DFT results

formula  space group  system  method  remark  result  experimental value
GaAs/InGaAs (18.75% In) interface, pseudomorphic on GaAs(110)  -  -  HSE06+SOC  -  conduction band step from the first layer to the second layer -0.142 eV; valence band step from the second layer to the first layer -0.106 eV; calculated bandgap of the first layer 1.304 eV; calculated bandgap of the second layer 1.057 eV  -
Ga2BN2P  Imm2, #44  +2% strain applied along the [001] axis  DFT-PBEsol  -  strain energy per atom 3.331 meV per atom; uniaxial stress σ (positive in tension) 4.765 GPa  -
WAg2Cu  P4/mmm  -  DFT-PBEsol  -  isotropic aggregate V_P 4.420 km/s; aggregate shear-wave velocity V_S 2.074 km/s; θ_D^el 282.2 K  -
smithsonite (ZnCO3)  R-3c  -  DFT-HSE06  -  calculated minimum vertical gap between the valence and conduction bands 6.82 eV; crystallographic density D_x 4.40 g/cc; E_hull (compound itself excluded from the hull) 21 meV per atom  density = 4.42 g/cm³
InSbSe2  R-3m, #166  -  r²SCAN+rVV10  -  shortest Sb–Se distance 2.92 Å; shortest In–Se distance 3.06 Å  -
Ca3W2O7  I4/mmm, #139  -  DFT-HSE06  doubtful: it includes the strain energy of another functional's geometry  enthalpy of formation -2.33 eV atom⁻¹  -
Sr2RhAuN  P4/mmm, #123  -  DFT-r2SCAN  -  enthalpy of formation -0.75 eV atom⁻¹  -
Fe3P  Fm-3m  -  r²SCAN, with independent particles  -  extinction coefficient κ of the film at a wavelength of 365 nm 2.79; Re(ñ) of the film at 365 nm 2.60  -
HfNb2Cu  P4/mmm, #123  -  DFT-HSE06  -  calculated energy gap 0.00 eV  -
Sb2XeF14  P-1  -  DFT-HSE06  -  calculated energy gap 4.45 eV  -
Mg2Rh5BeB2  P4/mbm, #127  -  DFT-r2SCAN  -  single-crystal elastic constant C11 323 GPa; single-crystal elastic constant C12 155 GPa; single-crystal elastic constant C13 107 GPa; single-crystal elastic constant C33 415 GPa; single-crystal elastic constant C44 78.7 GPa; single-crystal elastic constant C66 113 GPa  -
BiAlO3(11-20)/Nb2O5(100) stack  -  -  r²SCAN+rVV10  -  shortest nearest-neighbor distance across the interface 1.82 Å  -
C2/c ZrMo2O8(001) on Cmc21 Sr2Nb2O7(010)  -  -  r²SCAN+rVV10 with HSE06 band edges  -  valence band step from the substrate to the film -0.586 eV; conduction band step from the substrate to the film -0.308 eV  -
fergusonite gadolinium niobate  -  uniaxial [010] strain of +2%, laterally clamped  DFT-r2SCAN  -  direction-averaged hole mass m_h (harmonic mean) 1.657 m_0; largest atomic spin magnetic moment 6.936 μ_B; strain energy per atom 3.278 meV per atom; uniaxial stress σ (positive in tension) 4.032 GPa  -
Ba2GeSbAs  P21/m, #11  -  r²SCAN+rVV10  -  DOS-weighted average of E − E_F over occupied As 4p states -1.95 eV  -
Rb2H2S  C2/c, #15  -  TASK  -  CBM effective mass 0.65 m_0  -
L12 Fe3Ga  Pm-3m, #221  silicon replacing iron, 1 in every 24 substituted  DFT-PBEsol  -  mean density of states in a window of roughly ±0.4 eV centred on E_F 0.671 states/eV per atom; spin polarization near the Fermi level -33.97 %; total spin moment m_s of the cell 50.14 μ_B; largest atomic spin magnetic moment 2.385 μ_B  -
La2Br4ICl  Amm2  at 1 GPa  DFT-r2SCAN  -  lowest q = 0 optical phonon frequency ν_opt (minus sign if imaginary) 52.85 1/cm; average electronic part of the relative permittivity 4.256; direction-averaged n(0) 2.063  -
Ba2PrRuO6  I4/mmm, #139  -  DFT-PBEsol  -  mean density of states in a window of roughly ±0.4 eV centred on E_F 0.607 states/eV per atom; spin polarization near the Fermi level 0.08 %; largest atomic spin magnetic moment 1.197 μ_B  Ba2PrRuO6 (P21/c): ordered moment = 2.2 μB (powder, for Pr, 7 K, neutron diffraction)
ZrGe2O6  P-31m, #162  -  DFT-r2SCAN  -  energy above the convex hull 35 meV per atom; E_coh 5.83 eV atom⁻¹; crystallographic density D_x 5.87 g/cc  -
anti-ThCr2Si2-type La2BiO2  -  -  DFT-r2SCAN  -  La-5d N(E_F) per eV per La atom 0.063; La-4f N(E_F) per eV per La atom 0.020; Bi-6s N(E_F) per eV per Bi atom 0.011; Bi-6p N(E_F) per eV per Bi atom 0.54; O-2p N(E_F) per eV per O atom 0.011  -
CrSb3(PO4)6  R3, #146  -  r²SCAN+U  -  √⟨u_c²⟩ of Cr at 298 K 0.069 Å; square root of the mean-square displacement (MSD) of Cr along an axis normal to c at 298 K 0.064 Å; √⟨u_c²⟩ of Sb at 298 K 0.060 Å; square root of the mean-square displacement (MSD) of Sb along an axis normal to c at 298 K 0.060 Å; √⟨u_c²⟩ of P at 298 K 0.070 Å; square root of the mean-square displacement (MSD) of P along an axis normal to c at 298 K 0.064 Å  -
Li6B4O9  P21/c, #14  -  r²SCAN shifted to the HSE06 gap  -  static index of refraction (electronic only) 1.55; high-frequency relative permittivity 2.41; real refractive index (589 nm) 1.56; birefringence in the long-wavelength limit 0.098; birefringence Δn at 589 nm 0.102; Abbe number V_d 74  -
LaZn4Ge3  P4/mmm, #123  -  DFT-r2SCAN  -  λ_dip (reflectance) 540 nm; reflectance at the dip minimum 56 %  -
Li2Nb2Se3S  P3m1, #156  +3% strain applied along the [11-20] axis  DFT-r2SCAN  -  lowest q = 0 optical phonon frequency ν_opt (minus sign if imaginary) 46.38 1/cm  -
NbSn2  Fddd  (010) surface, ending in Sn over Nb2Sn2  DFT-r2SCAN  -  mean of the two principal surface stresses (tension positive) 0.9 N/m  -
LiHoAuAl  F-43m, #216  -  DFT-r2SCAN  4f levels left out  energy above the convex hull 0.0 meV per atom; crystallographic density D_x 9.07 g/cc; ΔE_f with SOC -0.694 eV atom⁻¹  -
cubic indium sesquioxide  -  fluorine–silicon defect pair (F_i–Si_In)  DFT-HSE06  Si_In–F_i(0) is lower with its parts further apart; Si_In–F_i can rearrange into a lower defect; F_i can rearrange into a lower defect  binding energy E_b (Fermi energy at the conduction band edge, isolated defects minus complex) 0.57 eV; binding energy E_b (neutral pair from neutral constituents, isolated defects minus complex) 2.19 eV  -
Ba2Ti5O9  Pmm2, #25  -  r²SCAN+U  -  enthalpy of formation -3.08 eV atom⁻¹  -
CdZnPb2Sb4  I-4, #82  -  HISS  -  volume 34.0 Å³ per atom  -
Sr2CoAuN  P4/mmm, #123  (001) surface, terminated by Sr2N over CoAu  DFT-r2SCAN  -  workfunction 2.60 eV  -
perovskite potassium trifluorozincate  -  at T = 300 K  DFT-r2SCAN  -  median free path of the heat carriers 3.3 nm; thermal-conductivity-weighted median phonon group velocity 2.8 km/s; median heat-carrier lifetime 1.5 ps  -